First-principles data

Q: What does GGA-PBEsol give for CrFe2Ni9 (#123)?
A: The E_f is -0.05 eV atom⁻¹.

Task: estimate the r²SCAN result for Zr5Pb3 (#193).
Answer: E_f -0.38 eV atom⁻¹
Experiment gives it a formation enthalpy of -404 kJ/mol (by direct synthesis calorimetry).

Task: estimate the r²SCAN result for KMgP7 (#19).
Answer: E_f -0.37 eV atom⁻¹

Task: estimate the r²SCAN result for BaSi(BO3)2 (#148).
Answer: E_f -2.88 eV atom⁻¹

Task: estimate the r²SCAN result for Ti4C3F (#194).
Answer: E_f -1.28 eV atom⁻¹

Q: What does r²SCAN give for Si3Se4 (#12)?
A: The E_f is -0.03 eV atom⁻¹.

Task: estimate the r²SCAN result for La4CuGa (P21/m).
Answer: E_f -0.26 eV atom⁻¹

Q: What does r²SCAN give for ordered Cd0.5Zn0.5Te (#156) (remark: doubtful: it includes the strain energy of another functional's geometry)?
A: The E_f is -0.27 eV atom⁻¹.

Task: estimate the r2SCAN+rVV10 result for NaInCl3 (#146).
Answer: E_f -1.62 eV atom⁻¹

Task: estimate the r²SCAN result for ScRu5Ga4 (#123).
Answer: E_f -0.37 eV atom⁻¹

Q: What does r²SCAN give for Zr6Fe2In (#71)?
A: The E_f is -0.06 eV atom⁻¹.

Q: What does r²SCAN give for Zr2PtAuAl2 (#187)?
A: The E_f is -0.84 eV atom⁻¹.

Task: estimate the r2SCAN+rVV10 result for SnSbTe3 (P21/m).
Answer: E_f -0.17 eV atom⁻¹

Task: estimate the r²SCAN result for Ti3Cu4Ge4 (#71).
Answer: E_f -0.33 eV atom⁻¹

Task: estimate the r²SCAN result for KIrV2O8 (#12).
Answer: E_f -1.99 eV atom⁻¹

Task: estimate the r²SCAN result for TiIrPdAl (F-43m).
Answer: E_f -0.91 eV atom⁻¹